Q: What does DFT (r2SCAN) give for rock-salt TlI?
A: The ρ is 6.28 g/cc, the ΔE vs. competing phases is -161 meV per atom and the cohesive energy Ec is 2.43 eV atom⁻¹.
Experimentally, TlI (Cmcm) has a cohesive energy of 2.1 eV per atom. Experimentally, TlI (α, rhombic, Cmcm) has a density of 7.07 g/cm³ (293 K).

Task: estimate the DFT (r2SCAN) result for cubic CsSrCl3 (space group Pm-3m, #221).
Answer: ρ 2.98 g/cc, ΔE vs. competing phases 14 meV per atom and cohesive energy Ec 3.89 eV atom⁻¹

Task: estimate the r2SCAN+U result for lithium cobalt gallium oxide (Li2CoGaO4) (space group P63mc, #186).
Answer: atomic volume 8.7 Å^3/atom

Task: estimate the hybrid DFT (HSE06) result for wurtzite BP.
Answer: theoretical minimum vertical gap between the valence and conduction bands 3.62 eV
Measurements on BP (F-43m) find a smallest direct gap of 4.25 eV (film, photo- and electroreflectance).

Task: estimate the r2SCAN+rVV10 result for Eu2GeSe4 (space group P21, #4).
Answer: maximum magnetic moment on an individual atom 6.86 μB, μ0M 0.86 T and energetic preference for ferromagnetism over the lowest-lying alternative ordering 1 meV per magnetic atom
Experiment gives Eu2GeSe4 (P21) an ordered moment of 6.92 μB (for Eu, 2.2 K, saturation magnetisation at 5.5 T).

Q: What does DFT (r2SCAN) give for magnesium thallium antimonide (MgTlSb) (space group P-62m, #189)?
A: The ρ is 6.82 g/cc, the ΔE vs. competing phases is 123 meV per atom, the cohesive energy Ec is 2.31 eV atom⁻¹ and the DOS(EF) is 0.27 per eV per atom.

Q: What does PET-OMAD-S (machine-learned potential) give for delafossite CuAlO2 (space group R-3m)?
A: The polycrystalline shear modulus in the Voigt-Reuss-Hill approximation is 76.63 GPa, the Young's modulus (Voigt–Reuss–Hill average) is 201.3 GPa, the C11 is 293.4 GPa, the C12 is 80.34 GPa, the C13 is 93.31 GPa and the C33 is 570.8 GPa.

Task: estimate the r2SCAN+rVV10 result for CsAgHfS3 (space group Cmcm).
Answer: atomic volume 24.7 Å^3/atom

Task: estimate the hybrid DFT (HSE06) result for cesium chromium fluoride (Cs2CrF5) (space group P4/mmm, #123).
Answer: theoretical band gap Eg 5.01 eV

Q: What does DFT (r2SCAN) give for intermetallic Ta5Zn18 (space group P-3m1, #164)?
A: The ρ is 9.91 g/cc, the ΔE vs. competing phases is 56 meV per atom, the cohesive energy Ec is 2.93 eV atom⁻¹ and the DOS(EF) is 0.43 per eV per atom.

Q: What does DFT (r2SCAN) give for Ag2SiP2 (space group I-42d, #122)?
A: The ρ is 5.53 g/cc, the ΔE vs. competing phases is -22 meV per atom and the cohesive energy Ec is 3.55 eV atom⁻¹.

Q: What does hybrid DFT (HSE06) give for ordered W0.5Mo0.5O3 (space group P4mm, #99)?
A: The theoretical band gap Eg is 0.87 eV.

Q: What does HSEsol give for calcium copper sulfide (CaCu2S2) (space group P-3m1, #164)?
A: The atomic volume is 16.8 Å^3/atom.

Task: estimate the HSE06@PBE result for In2Ga3AsN4 (space group P1, #1) ([001] axis strained uniaxially by +0.8%).
Answer: theoretical band gap Eg 1.12 eV

Task: estimate the r2SCAN, of the electrons alone, at long wavelengths result for calcium aluminum vanadium oxide (Ca2AlVO6) (space group C2/m, #12).
Answer: optical refractive index 2.378 and birefringence Δn 0.011

Task: estimate the hybrid DFT (HSE06) result for B2SO6 (space group C2, #5).
Answer: theoretical minimum vertical gap between the valence and conduction bands 8.70 eV

Task: estimate the DFT-PBE result for Gd4N2Se3 (space group C2/m).
Answer: total magnetic moment per atom 0.00 μB/atom

Q: What does r2SCAN+rVV10 give for a sheet of HgSO4 (space group Pmn21, #31) (1-layer)?
A: The cleavage energy Ecl is 0.80 J/m².

Q: What does r2SCAN+U give for cesium cobalt oxide (Cs3Co2O5) (space group P21/m, #11)?
A: The atomic volume is 20.7 Å^3/atom.

Task: estimate the DFT-PBEsol result for Lu2Si2O7 (space group C2/m, #12).
Answer: ρ 6.26 g/cc
Experimentally, Lu2Si2O7 (C2/m) has a density of 6.02 g/cm³ (type C (monoclinic), powder, 293 K, pycnometer).

Task: estimate the DFT (r2SCAN) result for sodium palladium oxide (Na2PdO3) (space group C2/m, #12).
Answer: electronic part of the relative permittivity (εel) 5.57, frequency of the lowest Γ-point optical mode 142 cm⁻¹, highest zone-centre vibrational frequency including the LO shift 599 cm⁻¹, wavenumber of the lowest infrared-active vibration 142 cm⁻¹ and zero-frequency birefringence 0.75

Task: estimate the r2SCAN+rVV10 result for ordered NbI3.25Br0.75 (space group P1, #1).
Answer: total magnetic moment per atom 0.00 μB/atom

Task: estimate the DFT (r2SCAN) result for Hf3Zr5N (space group P3m1).
Answer: total magnetic moment per atom 0.00 μB/atom

Task: estimate the PW91 result for intermetallic Co3Cu (space group Pm-3m, #221).
Answer: theoretical band gap Eg 0.00 eV